DFT results

compound & space group & system & functional & remark & result & experiment \\
\hline
InTe (indium(II) telluride) & Pnnm, No. 58 & - & DFT-r2SCAN & - & computed least direct gap 1.24 eV & InTe (I4/mcm): band gap 0.22 eV (polycrystal, optical absorption) \\
Ba2SrGe2 & Immm & - & DFT-r2SCAN & - & nearest neighbours (Ge–Ge) 2.75 Å; nearest neighbours (Sr–Ge) 3.31 Å; nearest neighbours (Ba–Ge) 3.45 Å & - \\
A15 V3Au & Pm-3n, No. 223 & lanthanum replacing vanadium, substitution level 1/24 & DFT-r2SCAN & - & substitution energy 2.62 eV & - \\
PX-phase lead(II) titanate & - & aluminum replacing titanium & r2SCAN with HSE06 band edges & further charges may be stable & transition level above valence band (0/-1) 0.84 eV; transition level below conduction band (0/-1) 2.67 eV & - \\
BaIrSi2 & R-3m, No. 166 & - & DFT-r2SCAN & - & states at the Fermi level per eV per atom of its element (Ba 5d) 0.67; states at the Fermi level per eV per atom of its element (Ir 5d) 0.62; states at the Fermi level per eV per atom of its element (Si 3p) 0.51 & - \\
ScZr2In & I4/mmm, No. 139 & - & DFT-r2SCAN & - & density 6.31 g/cm³; energy above competing phases 30 meV/atom; cohesive energy 4.75 eV/atom; states at Fermi level 0.74 per eV per atom & - \\
(Cl3)(AsF6) & P21/c, No. 14 & - & DFT-HSE06 & - & computed band gap 3.91 eV & - \\
Sc2TiNbGe2 & P-4m2 & - & r2SCAN+SOC & - & energy of formation -0.78 eV/atom & - \\